Within HSE, lanthanum lutetium scandium oxide (La3LuSc2O9) [P3m1] (-3% biaxial strain in the (0001) plane) is found to have an electron effective mass of 1.52 m0.

Within HSE, C6H8Cl2CuN2 [C2/m] is found to have a theoretical Eg^dir of 3.34 eV.

Within r2SCAN+rVV10, C8H6CuN8 [C2/c] is found to have a valence band edge splitting ΔEv between spin channels of 0.04 eV and an opposite-spin conduction band edge above the CBM of 1.95 eV.

a hexagonal Hf(0001)/hexagonal LiO(0001) stack was studied in r2SCAN+rVV10, where its shortest distance across the interface equals 1.98 Å and its interface dipole Δ equals 1.66 eV.

inverse Heusler Mn2CoGe [F-43m] was studied in GGA-PBEsol (remark: doubtful), where its net spin moment equals 0.75 μ_B/atom. As measured, Mn2CoGe (F-43m) has a saturation moment per atom of 0.7475 μB (polycrystal, 5 K, SQUID).

Within r2SCAN, from the Fermi surface, AgZn3 intermetallic [P-4m2] is found to have a mean intraband plasma frequency of 5.39 eV.

HfCu2Zn3 intermetallic [P6/mmm] was studied in r²SCAN, where its ρλ along the worst axis equals 17.9 ×10⁻¹⁶ Ω m².

GeSF2 [Pnna] was studied in r2SCAN+rVV10, where its electric field gradient Vzz at Ge equals 3.47 ×10²¹ V/m², its germanium electric field gradient (EFG) asymmetry parameter equals 0.80, its absolute value of the nuclear quadrupole coupling constant of germanium equals 16.5 MHz, its max. NQR freq. (Ge) equals 2.60 MHz, its electric field gradient Vzz at S equals -21.0 ×10²¹ V/m² and its sulfur electric field gradient (EFG) asymmetry parameter equals 0.37.

TiMoNi4Ag2 intermetallic [P-4m2] was studied in PBEsol+DMFT, where its largest local d moment surviving at long times in the paramagnet equals 2.029 μB and its largest unscreened (instantaneous) d-shell local moment equals 2.616 μB.

sodium tungsten oxide (Na2WO4) [Fd-3m] was studied in r2SCANh, where its net spin moment equals 0.00 μ_B/atom.

Within GGA-PBEsol, the (11-20) surface of SrMg2P2 [P-3m1] (6.4 Å film) is found to have a surface electron affinity of 3.30 eV.

A cadmium-for-titanium substitution (CdTi) in strontium titanium oxide (Sr2Ti3O8) [C2/m] was studied in the study of a defect (r2SCAN, against HSE06's band edges, with one trapped carrier's self-interaction removed), where its ΔEf of the defect at midgap under optimal growth conditions for its formation equals 1.57 eV.

NiCu3 intermetallic [I4/mmm] was studied in DFT-LDA (remark: doubtful: it includes the strain energy of another functional's geometry), where its ΔEf equals 0.02 eV per atom.

Within r²SCAN, calcium bismuth oxide (CaBiO3) [R3] is found to have a vibrational free energy at 50 K of 53 meV per atom, a vibrational free energy at 100 K of 51 meV per atom, a vibrational free energy at 200 K of 39 meV per atom, a vibrational free energy at 298 K of 19 meV per atom, a vibrational free energy at 600 K of -82 meV per atom and a vibrational free energy at 1000 K of -274 meV per atom.

Within r²SCAN, the (100) surface plane of bismuth magnesium niobium oxide (Bi6MgNb3O18) [P1] (O-terminated, with Bi, O and NbO2 beneath) is found to have a workfunction of 6.35 eV.

kesterite-type Cu2ZnSnS4 was studied in r²SCAN, where its energy above the convex hull equals 2 meV per atom, its cohesive energy (E_coh) equals 3.62 eV per atom, its crystallographic density Dx equals 4.60 g/cm^3 and its formation energy with SOC equals -0.572 eV per atom. Measurements on Cu2ZnSnS4 (I-4) find a density of 4.49 g/cm³ (tetragonal, directly measured density) and a formation enthalpy of -467.6 kJ/mol, or -0.6058 eV/atom.

iron tantalum oxide (FeTaO4) [Cmm2] was studied in r2SCAN+U, where its ΔEf equals -2.58 eV per atom.

Ti substituting for Ge in α-cristobalite GeO2 [P41212] (1 in 8) was studied in r²SCAN, where its ΔE_sub equals -4.24 eV.

Within GGA-PBEsol, Na2YAgI6 [R3] is found to have a volume per atom of 37.7 Å³ per atom.

Within r²SCAN, calcium iridium gallium silicide (Ca2Ir4GaSi3) [P-4m2] is found to have a CIE L* of 78, an a* value of 2, a color parameter b* of 2 and a chroma C* of 3.

Within r²SCAN, LiScP2O7 [P21] is found to have a K/G of 1.37, a longitudinal sound velocity vL of 6.51 km/s, a transverse acoustic velocity of 3.96 km/s, a Debye velocity of 4.37 km/s, a Debye temperature θD of 560 K and a glass limit of κ_lat of 1.5 W/(m K).

Nb5Ru intermetallic [P4/mmm] (+0.8% uniaxial strain along [100]) was studied in PET-OMat-S (machine-learned potential), where its lowest optical phonon frequency at Γ (imaginary shown as negative) equals 73.48 cm^-1.

PdPS [Pbcn] was studied in r2SCAN+rVV10, where its mean vibrational wavenumber of the Pd sublattice equals 160 cm^-1, its mean vibrational wavenumber of the P sublattice equals 361 cm^-1 and its mean vibrational wavenumber of the S sublattice equals 288 cm^-1.

InAlS2 [Pnma] was studied in OFR2 (remark: doubtful: it includes the strain energy of another functional's geometry), where its relative energy vs. the I4/mcm polymorph equals 121.7 meV per atom.